Simulation summary

r2SCAN run on tetragonal Pd6CuIn (space group P4/mmm) finished: unscreened plasma energy of free electrons = 5.41 eV, plasmonic quality −ε1/ε2 at 633 nm = 0.56, sunlight absorbed by an opaque piece = 31 %, daylight through a 10 nm film = 26 %, width of hyperbolic range = 0.00 eV, mean interband ε2 from 800 to 2500 nm = 37
r2SCAN run on tetragonal YRhSi (space group P4/nmm) finished: unscreened plasma energy of free electrons = 3.26 eV, least unscreened plasma energy over polarisations = 3.05 eV, lowest plasmon = 16.40 eV, sunlight absorbed by an opaque piece = 47 %, daylight through a 10 nm film = 30 %, width of hyperbolic range = 0.00 eV
r2SCAN run on Heusler Co2TaAl finished: unscreened plasma energy of free electrons = 3.25 eV, sunlight absorbed by an opaque piece = 54 %, daylight through a 10 nm film = 20 %, mean interband ε2 from 800 to 2500 nm = 13
r2SCAN run on tetragonal TaPd2Pt5 (space group I4/mmm) finished: unscreened plasma energy of free electrons = 3.63 eV, least unscreened plasma energy over polarisations = 2.76 eV, plasmonic quality −ε1/ε2 at 633 nm = 0.34, sunlight absorbed by an opaque piece = 33 %, daylight through a 10 nm film = 17 %, width of hyperbolic range = 0.00 eV
r2SCAN run on trigonal MgZrPt2Zn2 (space group P-3m1) finished: unscreened plasma energy of free electrons = 5.65 eV, least unscreened plasma energy over polarisations = 4.89 eV, lowest plasmon = 14.46 eV, plasmonic quality −ε1/ε2 at 633 nm = 0.26, sunlight absorbed by an opaque piece = 35 %, daylight through a 10 nm film = 27 %
r2SCAN run on tetragonal Ta6MoIr (space group I4/mmm) finished: unscreened plasma energy of free electrons = 5.86 eV, least unscreened plasma energy over polarisations = 4.69 eV, lowest plasmon = 23.20 eV, plasmonic quality −ε1/ε2 at 633 nm = 0.04, sunlight absorbed by an opaque piece = 38 %, daylight through a 10 nm film = 19 %
r2SCAN run on tetragonal Pd4Ag3Bi (space group I4/mmm) finished: unscreened plasma energy of free electrons = 5.09 eV, least unscreened plasma energy over polarisations = 4.27 eV, plasmonic quality −ε1/ε2 at 633 nm = 0.38, sunlight absorbed by an opaque piece = 36 %, daylight through a 10 nm film = 28 %, width of hyperbolic range = 0.00 eV
r2SCAN run on monoclinic La8Zn2Sn (space group C2/m) finished: unscreened plasma energy of free electrons = 2.44 eV, least unscreened plasma energy over polarisations = 2.04 eV, lowest plasmon = 10.78 eV, plasmonic quality −ε1/ε2 at 633 nm = 0.48, sunlight absorbed by an opaque piece = 34 %, daylight through a 10 nm film = 22 %
r2SCAN run on CrRu2Zn (space group P4/mmm) finished: unscreened plasma energy of free electrons = 4.86 eV, least unscreened plasma energy over polarisations = 3.06 eV, lowest plasmon = 17.48 eV, plasmonic quality −ε1/ε2 at 633 nm = 0.10, sunlight absorbed by an opaque piece = 35 %, daylight through a 10 nm film = 12 %
r2SCAN run on LaNi3Ir2 (space group Cmmm) finished: unscreened plasma energy of free electrons = 4.02 eV, least unscreened plasma energy over polarisations = 3.58 eV, lowest plasmon = 13.43 eV, plasmonic quality −ε1/ε2 at 633 nm = 0.30, sunlight absorbed by an opaque piece = 33 %, daylight through a 10 nm film = 17 %
r2SCAN run on trigonal Ca2IrC2 (space group P-3m1) finished: unscreened plasma energy of free electrons = 3.68 eV, least unscreened plasma energy over polarisations = 2.24 eV, lowest plasmon = 1.06 eV, interband onset = 0.98 eV, width of clear window above plasmon = 0.00 eV, plasmonic quality −ε1/ε2 at 633 nm = 0.13
r2SCAN run on tetragonal La2Pd4BiAs3 (space group P-4m2) finished: unscreened plasma energy of free electrons = 3.34 eV, least unscreened plasma energy over polarisations = 2.51 eV, lowest plasmon = 12.95 eV, sunlight absorbed by an opaque piece = 47 %, daylight through a 10 nm film = 30 %, width of hyperbolic range = 0.00 eV
r2SCAN run on monoclinic Sr2AuIn (space group P21/m) finished: unscreened plasma energy of free electrons = 3.27 eV, least unscreened plasma energy over polarisations = 2.01 eV, lowest plasmon = 3.98 eV, width of clear window above plasmon = 0.00 eV, plasmonic quality −ε1/ε2 at 633 nm = 1.0, sunlight absorbed by an opaque piece = 37 %
r2SCAN run on hcp indium (space group P63/mmc) finished: unscreened plasma energy of free electrons = 10.39 eV, least unscreened plasma energy over polarisations = 10.21 eV, lowest plasmon = 11.03 eV, plasmonic quality −ε1/ε2 at 633 nm = 3.9, sunlight absorbed by an opaque piece = 8 %, daylight through a 10 nm film = 15 % [experimental value: In (I4/mmm): plasma energy 10.9 eV (unrestricted Drude plus two-Lorentz fit)]
r2SCAN run on tetragonal YCr2Si2C (space group P4/mmm) finished: unscreened plasma energy of free electrons = 2.58 eV, least unscreened plasma energy over polarisations = 2.30 eV, lowest plasmon = 17.79 eV, sunlight absorbed by an opaque piece = 48 %, daylight through a 10 nm film = 26 %, width of hyperbolic range = 0.00 eV
r²SCAN+rVV10 run on tetragonal BaSrGa (space group I4mm) finished: unscreened plasma energy of free electrons = 3.32 eV, least unscreened plasma energy over polarisations = 2.50 eV, lowest plasmon = 9.15 eV, plasmonic quality −ε1/ε2 at 633 nm = 0.54, sunlight absorbed by an opaque piece = 41 %, daylight through a 10 nm film = 44 %
r2SCAN run on orthorhombic Au2Al (space group Pnma) finished: unscreened plasma energy of free electrons = 6.04 eV, least unscreened plasma energy over polarisations = 4.92 eV, plasmonic quality −ε1/ε2 at 633 nm = 0.39, sunlight absorbed by an opaque piece = 31 %, daylight through a 10 nm film = 17 %, width of hyperbolic range = 0.00 eV
r2SCAN run on tetragonal BaAg2SnGe (space group I4mm) finished: unscreened plasma energy of free electrons = 5.12 eV, least unscreened plasma energy over polarisations = 4.61 eV, lowest plasmon = 11.37 eV, sunlight absorbed by an opaque piece = 48 %, daylight through a 10 nm film = 35 %, width of hyperbolic range = 0.00 eV
r2SCAN run on trigonal CaPdAsO6 (space group P312) finished: unscreened plasma energy of free electrons = 0.98 eV, sunlight absorbed by an opaque piece = 81 %, daylight through a 10 nm film = 87 %, width of hyperbolic range = 0.00 eV, mean interband ε2 from 800 to 2500 nm = 5.0
r2SCAN run on tetragonal Co4Al (space group I4/m) finished: unscreened plasma energy of free electrons = 6.33 eV, least unscreened plasma energy over polarisations = 6.14 eV, lowest plasmon = 18.90 eV, plasmonic quality −ε1/ε2 at 633 nm = 0.46, sunlight absorbed by an opaque piece = 34 %, daylight through a 10 nm film = 26 %
r2SCAN run on tetragonal Ag2In5 (space group I4/mmm) finished: unscreened plasma energy of free electrons = 8.05 eV, least unscreened plasma energy over polarisations = 7.09 eV, lowest plasmon = 10.59 eV, plasmonic quality −ε1/ε2 at 633 nm = 2.5, sunlight absorbed by an opaque piece = 11 %, daylight through a 10 nm film = 16 %
r2SCAN run on orthorhombic LaNi5Cu7 (space group Imm2) finished: unscreened plasma energy of free electrons = 3.50 eV, least unscreened plasma energy over polarisations = 3.20 eV, lowest plasmon = 9.45 eV, plasmonic quality −ε1/ε2 at 633 nm = 0.21, sunlight absorbed by an opaque piece = 38 %, daylight through a 10 nm film = 24 %
r²SCAN+rVV10 run on orthorhombic NbTe3 (space group Cmcm) finished: unscreened plasma energy of free electrons = 3.78 eV, least unscreened plasma energy over polarisations = 1.47 eV, lowest plasmon = 18.11 eV, sunlight absorbed by an opaque piece = 54 %, daylight through a 10 nm film = 32 %, width of hyperbolic range = 0.00 eV
r²SCAN+rVV10 run on NdTe3 (space group Cmcm) finished: unscreened plasma energy of free electrons = 5.83 eV, least unscreened plasma energy over polarisations = 0.63 eV, lowest plasmon = 16.18 eV, plasmonic quality −ε1/ε2 at 633 nm = 0.82, sunlight absorbed by an opaque piece = 43 %
r2SCAN run on hexagonal Ti3Ir2Sn3 (space group P-62m) finished: unscreened plasma energy of free electrons = 3.26 eV, least unscreened plasma energy over polarisations = 2.73 eV, lowest plasmon = 15.80 eV, sunlight absorbed by an opaque piece = 43 %, daylight through a 10 nm film = 17 %, width of hyperbolic range = 0.00 eV
r2SCAN run on orthorhombic Mg14ZrSn (space group Amm2) finished: unscreened plasma energy of free electrons = 4.07 eV, least unscreened plasma energy over polarisations = 3.51 eV, lowest plasmon = 11.76 eV, plasmonic quality −ε1/ε2 at 633 nm = 1.1, sunlight absorbed by an opaque piece = 21 %, daylight through a 10 nm film = 20 %
r2SCAN run on CaNiBN (space group P4/nmm) finished: unscreened plasma energy of free electrons = 2.44 eV, least unscreened plasma energy over polarisations = 0.84 eV, sunlight absorbed by an opaque piece = 57 %, daylight through a 10 nm film = 37 %, mean interband ε2 from 800 to 2500 nm = 5.4
r2SCAN run on tetragonal PdPt2AgB (space group P4/mmm) finished: unscreened plasma energy of free electrons = 2.47 eV, lowest plasmon = 13.60 eV, plasmonic quality −ε1/ε2 at 633 nm = 0.46, sunlight absorbed by an opaque piece = 38 %, daylight through a 10 nm film = 22 %, width of hyperbolic range = 0.00 eV
r2SCAN run on monoclinic Hf2Ni3Cu2 (space group C2/m) finished: unscreened plasma energy of free electrons = 3.73 eV, least unscreened plasma energy over polarisations = 2.96 eV, lowest plasmon = 14.83 eV, plasmonic quality −ε1/ε2 at 633 nm = 0.29, sunlight absorbed by an opaque piece = 38 %, daylight through a 10 nm film = 25 %
r2SCAN run on cubic TiNbMoMn (space group F-43m) finished: unscreened plasma energy of free electrons = 4.29 eV, lowest plasmon = 10.19 eV, plasmonic quality −ε1/ε2 at 633 nm = 0.23, sunlight absorbed by an opaque piece = 35 %, daylight through a 10 nm film = 18 %, mean interband ε2 from 800 to 2500 nm = 59
r²SCAN+rVV10 run on RbMo3Te3 (space group P63/m) finished: unscreened plasma energy of free electrons = 1.54 eV, least unscreened plasma energy over polarisations = 0.15 eV, lowest plasmon = 0.67 eV, interband onset = 1.39 eV, width of clear window above plasmon = 0.73 eV, sunlight absorbed by an opaque piece = 62 %
r2SCAN run on tetragonal RhPt3 (space group I4/mmm) finished: unscreened plasma energy of free electrons = 7.53 eV, least unscreened plasma energy over polarisations = 7.11 eV, plasmonic quality −ε1/ε2 at 633 nm = 0.90, sunlight absorbed by an opaque piece = 20 %, daylight through a 10 nm film = 14 %, width of hyperbolic range = 0.00 eV